Calculated properties

## Bi<sub>2</sub>Ge<sub>2</sub>Te<sub>5</sub> (space group P3m1)
vdW-DF-cx results
energy of exfoliation: 28.8 meV Å⁻²

## Cs3Fe2I2Cl7 (space group C2/m)
r2SCAN+U+rVV10 results
largest atom-resolved magnetic moment: 3.91 μ_B
saturation magnetization: 0.00 T
E(lowest non-FM order) − E(FM): -117 meV per magnetic atom

## B2 AuMg, -0.8% axial strain in the [001] direction
EAM (force field) results
cell volume per atom: 19 Å3/atom
observed: unstrained AuMg (Pm-3m): volume = 17.31 Å³/atom (diffraction)

## Cu<sub>3</sub>Li<sub>2</sub>Ge (space group R-3m)
r²SCAN results
density: 5.57 g cm⁻³
energy above the lowest-energy combination of other phases: 48 meV/atom
cohesive energy (E<sub>coh</sub>): 3.29 eV atom⁻¹
DOS at E<sub>F</sub>: 0.35 per eV per atom

## (110)-oriented B1 indium nitride surface, 8.2 Å thick film
LDA results
density of states within about 0.2 eV of the Fermi energy: 0.243 states/eV per atom

## FePb<sub>3</sub>As<sub>8</sub>O<sub>24</sub> (space group C2/m)
r2SCAN+U+rVV10 results
density: 6.44 g cm⁻³
energy above the lowest-energy combination of other phases: 18 meV/atom

## NbTa<sub>3</sub>C<sub>4</sub> (space group I4/mmm)
PET-MAD-S 1.6 (machine-learned potential) results
VRH shear modulus G: 138.8 GPa
VRH-averaged elastic modulus E: 351.8 GPa
C<sub>11</sub>: 600.0 GPa
C<sub>12</sub>: 78.48 GPa
C<sub>13</sub>: 76.86 GPa
C<sub>33</sub>: 603.3 GPa

## CaCoF4 (space group P2/c)
PBE+U results
largest atom-resolved magnetic moment: 2.59 μ_B
saturation magnetization: 0.00 T
E(lowest non-FM order) − E(FM): -5 meV per magnetic atom

## Ti2VCo3B3 (space group Amm2)
r²SCAN results
largest atom-resolved magnetic moment: 1.17 μ_B
saturation magnetization: 0.00 T
absolute value of the spin polarization at E<sub>F</sub>: 0.0 %
E(lowest non-FM order) − E(FM): -11 meV per magnetic atom

## Er3Pd4Sn4 (space group Immm)
GGA-PBE results
K<sub>0</sub>: 97 GPa

## SnFeTi (space group F-43m)
r²SCAN results
remark: the magnetic order is undecided
largest atom-resolved magnetic moment: 2.43 μ_B
saturation magnetization: 0.32 T
absolute value of the spin polarization at E<sub>F</sub>: 13 %
E(lowest non-FM order) − E(FM): 2 meV per magnetic atom

## Mg2AsBr (space group R-3m)
HSE06@PBE results
computed electronic band gap: 1.4 eV

## FeCuAc<sub>2</sub>O<sub>6</sub> (space group R-3)
r2SCAN+U results
computed smallest direct band-gap energy E<sub>g</sub>,dir: 1.03 eV

## NaLaPdO3 (space group C2/m)
r²SCAN results
formation enthalpy: -2.1 eV atom⁻¹

## Mn<sub>2</sub>NaAsSe (space group P4mm)
r²SCAN results
computed electronic band gap: 0.8 eV

## BiEu<sub>3</sub>O<sub>6</sub> (space group R3)
r2SCAN+rVV10 results
net magnetization: 0.0 μ_B/atom

## sodium aluminum molybdate (space group P-3m1)
r²SCAN results
frequency of the highest optical mode at q = 0 neglecting LO–TO splitting: 1012 cm-1
position of the strongest Raman peak between 120 and 400 cm⁻¹: 377 cm-1
scattering efficiency S of the strongest band at Raman shifts from 120 to 400 cm⁻¹: 145.5 10⁻⁹ per cm and steradian
total Raman dS/dΩ (non-LO modes, 120–400 cm⁻¹): 306.7 10⁻⁹ per cm and steradian
fraction of the full spectrum's integrated Raman intensity due to the strongest line from 120 to 400 cm⁻¹: 21 %

## LaTlO<sub>2</sub> (space group R-3m)
r2SCAN+rVV10 results
density: 8.22 g cm⁻³
energy above the lowest-energy combination of other phases: 116 meV/atom
cohesive energy (E<sub>coh</sub>): 5.55 eV atom⁻¹

## Cs₂RbGdCl₆ (space group P2₁/c, #14)
r2SCAN+rVV10 results
remark: the magnetic order is undecided
net magnetization: 0.7 μ_B/atom

## Ga<sub>4</sub>SeS<sub>3</sub> (space group R3m)
an independent-particle absorption spectrum (r2SCAN+rVV10, shifted to HSE06's gap) results
589 nm birefringence: 0.043
n at 589 nm: 2.69
computed blueshift of the optical absorption onset from the electronic band gap: 0.22 eV

## TcThH<sub>4</sub> (space group P-6m2)
r²SCAN results
remark: the magnetic order is undecided
largest atom-resolved magnetic moment: 0.24 μ_B
saturation magnetization: 0.08 T
absolute value of the spin polarization at E<sub>F</sub>: 2 %
E(lowest non-FM order) − E(FM): 2 meV per magnetic atom

## LaNa<sub>3</sub>S<sub>3</sub> (space group I4<sub>1</sub>32)
r²SCAN results
density: 2.55 g cm⁻³
cohesive energy (E<sub>coh</sub>): 3.97 eV atom⁻¹

## delta-lithium aluminum oxide
GGA-PBE results
density: 3.40 g cm⁻³
energy above the lowest-energy combination of other phases: 54 meV/atom
cohesive energy (E<sub>coh</sub>): 5.49 eV atom⁻¹
observed: density = 3.51 g/cm³ (δ)

## (11-20)-oriented PtK<sub>2</sub>C<sub>2</sub> surface (space group P-3m1), 10.2 Å thick film
PET-OMat-S (machine-learned potential) results
E<sub>surf</sub>: 0.3 J/m^2